DFT results

formula  symmetry  system  experiment  theory  remark  atomic volume [Å^3/atom]
orthorhombic Ge1 Mn2 Si2  Pcca, #54  -  -  r2SCAN meta-GGA  -  13.4
orthorhombic B4 Be1 Zr1  Cmmm, #65  -  -  r2SCAN meta-GGA  -  8.7
B1 calcia  -  -  volume 13.92 Å³/atom (298 K, diffraction)  DFT-LDA  -  13.1
trigonal Ag2 Mn1 P2  P$\bar{3}$m1, #164  -  -  r2SCAN meta-GGA  -  17.2
triclinic Ba1 Cl6 Cr1 K2  P$\bar{1}$, #2  -  -  r²SCAN+rVV10  -  27.6
cubic Ag1 Cl6 Cs2 Ir1  Fm$\bar{3}$m, #225  -  -  r²SCAN+rVV10  -  25.9
orthorhombic C4 Mo1 Ta2 W1  Amm2, #38  (010) in-plane biaxial strain of -3%  -  DFT (PBEsol)  -  10.2
trigonal Ac2 Br9 Cs3  P321, #150  -  -  DFT (PBE)  -  49.2
trigonal cesium monoxide  P$\bar{3}$m1, #164  -  Cs2O (R-3m): volume 33.10 Å³/atom (diffraction)  HSE06+D3  -  31.1
YbThNi2Sn  Imm2  -  -  r2SCAN meta-GGA  -  20.5
orthorhombic Ag1 Na1 Sc2 Se3 Te1  Pmmm, #47  -  -  r2SCAN meta-GGA  -  22.7
rhombohedral B2 K1 O6 Sb1  R$\bar{3}$, #148  -  B2 K1 O6 Sb1 (Cc): volume 12.15 Å³/atom (293 K, diffraction)  r2SCAN meta-GGA  -  12.6
tetragonal Be2 Ir2 Lu1  I4/mmm, #139  -  -  DFT (PBEsol)  -  14.3
GaScAl2B2N6  Cm  -  -  DFT (PBE)  -  10.5
hexagonal H1 Se1 Y1  P$\bar{6}$m2, #187  -  -  r2SCAN meta-GGA  -  16.7
cubic Cu1 In1 Zr1  F$\bar{4}$3m, #216  -  -  DFT (PBE)  -  20.2
hexagonal elemental tin  P6$_{3}$/mmc, #194  -  Sn (I41/amd): volume 27.05 Å³/atom (diffraction)  DFT (PBEsol)  -  34.8
orthorhombic Br3 Cd1 In1  Pnma, #62  -  -  r²SCAN+rVV10  -  29.4
tetragonal Co1 Ni1 Sc1 Si2  I$\bar{4}$m2, #119  -  -  DFT (PBEsol)  -  13.4
rhombohedral Mg1 S2 Sr1  R$\bar{3}$m, #166  +2% axial strain in the [11$\bar{2}$0] direction  -  DFT (PBE)  -  22.7
tetragonal B2 P1 Sb1  P$\bar{4}$m2, #115  -  -  PET-OMat-S (machine-learned potential)  -  14.8
hexagonal tantalum diboride  -  (11$\bar{2}$0) in-plane biaxial strain of -3%  unstrained TaB2 (P6/mmm): volume 8.98 Å³/atom (diffraction)  r2SCAN meta-GGA  -  8.7
orthorhombic Fe1 Li1 S2  Pna2$_{1}$, #33  -  -  r²SCAN+rVV10  -  19.6
hexagonal lanthanum(III) chloride  -  -  -  DFT (PBEsol)  -  25.7
L10 AuCu  P4/mmm, #123  at a pressure of 9 GPa  AuCu (P4/mmm) at ambient pressure: volume 14.39 Å³/atom (diffraction)  EAM (force field)  doubtful: it relaxed to a cell whose proportions differ from the given one's by over 8%  13.6
cubic Ba1 Cr2 O4  Fd$\bar{3}$m, #227  -  Ba1 Cr2 O4 (Pmmn): volume 13.37 Å³/atom (diffraction)  DFT (PBE)  -  13.5
cubic Co2 Sn1 V1  Fm$\bar{3}$m, #225  -  volume 13.37 Å³/atom (diffraction)  DFT (PBE)  -  13.6
TaTiC2  P4/mmm  at 5 GPa  -  DFT (PBEsol)  -  10.3
tetragonal Ca1 Cs1 Sb1  P4/nmm, #129  -  -  r²SCAN+rVV10  -  42.6
hexagonal Cs1 F11 Lu3 Na1  P$\bar{6}$m2, #187  -  -  DFT (PBE)  -  16.8
Mg2AlSi2N5  Cc  no spin  -  r2SCAN meta-GGA  -  10.6
cubic C4 Ti1 Zr3  Pm$\bar{3}$m, #221  -  -  PET-OMAD-S (machine-learned potential)  -  12.1